Computed values

| Compound | Space group | Case | Theory | Remark | Result | expt. |
|---|---|---|---|---|---|---|
| LaNiSb | P-6m2 | - | r2SCAN | - | V/N 23.9 A^3/atom | - |
| Y3ONS2 | C2/m | Eu on Y's site, site 4i at 0.2 0 0.67 | r2SCAN with HSE06 band edges | - | trap level Et − Ev (-/0) 1.94 eV; trap depth Ec − Et (-/0) 1.29 eV | - |
| RuSn2 intermetallic | I4/mcm | - | r2SCAN | - | V/N 19.6 A^3/atom | volume 19.37 Å³/atom (diffraction) |
| kesterite Cu₂BeSnSe₄ | - | Er replacing Cu, Wyckoff site 2a, x = 0, y = 0, z = 0 | r2SCAN with HSE06 band edges | further charges may be stable | 0–0 transition energy for hole capture starting from charge state 0 0.60 eV; dFC (hole capture, initial charge state 0) 0.29 eV; mean phonon energy ħω for hole capture at q = 0 12 meV; classical hole capture barrier (q = 0) 0.08 eV; Eem (radiative h⁺ capture, initial charge 0) 0.31 eV; emission linewidth at room temperature for hole capture by the 0 charge state 0.29 eV | - |
| Ti4AgGa7Al4 intermetallic | P-42m | (101) surface plane | RPBE | - | adsorption energy of atomic hydrogen at the GGA-RPBE level -0.39 eV | - |
| La2BiO2 | I4/mmm | F substituting for O, 1 in 10 | AM05 | doubtful: it includes the strain energy of another functional's geometry | substitution energy E_sub -0.35 eV | - |
| In2Al2PSb3 | R3m | -3% biaxial strain in the (0001) plane | PBEsol | without LO-TO splitting | highest phonon wavenumber at q = 0 (without LO–TO splitting) 410 1/cm | - |
| V2RhIr3 | Cmmm | - | r2SCAN+SOC | - | spin-only saturation magnetization μ₀M_s 0.12 T | - |
| RhPdZn6 intermetallic | P4/mmm | - | r2SCAN | - | shear modulus G 42.5 GPa; elastic modulus 116 GPa; negative ratio of transverse to axial strain 0.36; volumetric mass density 9.14 g cm⁻³; modulus of hydrostatic compression 140 GPa; universal anisotropy index A^U 2.8 | - |
| ordered HfTe0.5Se2.5 | Pm | - | BEEF-vdW | - | N(E) within ~0.4 eV of EF 0.123 states/eV per atom; mixing energy relative to HfSe3 and HfTe3 in the P21/m structure -6.444 meV atom⁻¹ | - |
| Al4 C1 N2 O1 | I-42m | at 600 K | r2SCAN | - | cubic anharmonic force as a percentage of the harmonic force at classical thermal displacements 17; percentage of the inverse lifetime of heat-carrying phonons due to four-phonon collisions 9; off-diagonal contribution to lattice thermal conductivity in percent 2 | - |
| C18H15BrNO3P | P-1 | - | r2SCAN+rVV10 | - | V/N 10.8 A^3/atom | - |